Crystal  Space group  Functional  Result  measured
SnSiGe2  P3m1  r2SCAN  density of states within about 0.2 eV of the Fermi level 0.050 states/eV per atom  -
LuSeO3F  P2_1/m, monoclinic  r2SCAN  density 5.52 g/cm³; energy above competing phases 4 meV/atom; cohesive energy 5.22 eV/atom  -
PbIn  P4/nmm, tetragonal  r2SCAN+rVV10  formation energy 0.01 eV/atom  PbIn (alloy, Fm-3m): formation enthalpy = 2.594 kJ/mol (315 K, liquid tin solution calorimetry)
TiPd2Zn  P4/mmm  PBEsol  density of states within about 0.2 eV of the Fermi level 0.896 states/eV per atom; mean Fermi velocity 2.762 10⁵ m/s  -